Calculated properties

At the r2SCAN+rVV10 level, NiAl (110) [Pm3̄m] grown on PrBr₃ (101̄0) [P6₃/m] (remark: this method failed a lab check: work of separation) shows a work of interfacial separation of 0.18 J/m^2.

According to DFT (r2SCAN), Cs₃PuO₄(OH)₂·3H₂O (C2/c) has a C46 of 1.7 GPa.

At the r2SCAN+rVV10 level, PbSe (Pm-3m) (remark: metallic, and in good metals electrons carry most of the heat) shows a B/G of 3.39, a longitudinal wave speed c_L of 2.97 km s⁻¹, a shear wave velocity of 1.37 km s⁻¹, a v_m of 1.54 km s⁻¹, a Debye temperature (Θ_D) of 155 K and a minimum lattice contribution to the thermal conductivity of 0.36 W m⁻¹ K⁻¹. In experiments on PbSe (Fm-3m), the longitudinal speed of sound is 3200 m/s (300 K, ultrasonic pulse-echo), the mean speed of sound is 1.805 km/s (polycrystal, 295 K, ultrasonic pulse-echo) and the Debye temperature is 138 K (200 K, calorimetric). In experiments on PbSe (NaCl type, Fm-3m), the transverse speed of sound is 1760 m/s.

At the r2SCAN+rVV10 level, the GePbS₂(100) surface (P2₁/m) shows an E_vac − E_VBM of 4.2 eV.

At the DFT (r2SCAN) level, the Au₂Na₂Sn(101) surface (C2/c) shows a surface energy of 0.5 J/m^2.

At the DFT (r2SCAN) level, 312 MAX phase C₂GeTi₃ shows a C11 of 377 GPa, a C12 of 97.3 GPa, a C13 of 97.8 GPa, a C33 of 351 GPa and a C44 of 139 GPa.

At the r2SCAN+rVV10 level, AlS₃Te (P2₁/c) shows a calculated band gap of 0.5 eV.

At the MACE-MPA-0 (machine-learned potential) level, Rh5Al3 (Cmmm) (+0.5% biaxial strain in the (001) plane) shows a volume per atom of 14 Å³/atom.

According to DFT (r2SCAN), BaCu₂S₂ (Pnma) has a formation energy relative to the convex hull of 9 meV atom⁻¹, an atomisation energy per atom of 4.27 eV atom⁻¹ and a mass density of 5.67 g cm⁻³.

At the r2SCAN+rVV10 level, amorphous Nb72Ge14Zr14 oxide (remark: a learned potential made the glass) shows a harmonic lattice specific heat C_V at 100 K of 0.201 J g⁻¹ K⁻¹, a harmonic lattice specific heat C_V at 150 K of 0.303 J g⁻¹ K⁻¹, a harmonic lattice specific heat C_V at 200 K of 0.381 J g⁻¹ K⁻¹, a harmonic lattice specific heat C_V at 250 K of 0.440 J g⁻¹ K⁻¹, a harmonic lattice specific heat C_V at room temperature of 0.484 J g⁻¹ K⁻¹ and a harmonic lattice specific heat C_V at 400 K of 0.542 J g⁻¹ K⁻¹.

According to DFT (r2SCAN), Ba3CaSn2O9 (P-3m1) has a N(E_F) with SOC of 0.44 per eV per atom.

According to DFT (r2SCAN), CuGe₂LaMg (I4̄m2) has an intraband plasma frequency of 3.15 eV, a Fermi velocity v_F (rms) of 3.83 ×10⁵ m/s, a ρ·λ of 21.7 ×10⁻¹⁶ Ω m², a lowest Drude plasma frequency of 2.93 eV, a maximum Drude plasma frequency of 3.54 eV and a resistivity–mean free path product along the best axis of 15.1 ×10⁻¹⁶ Ω m².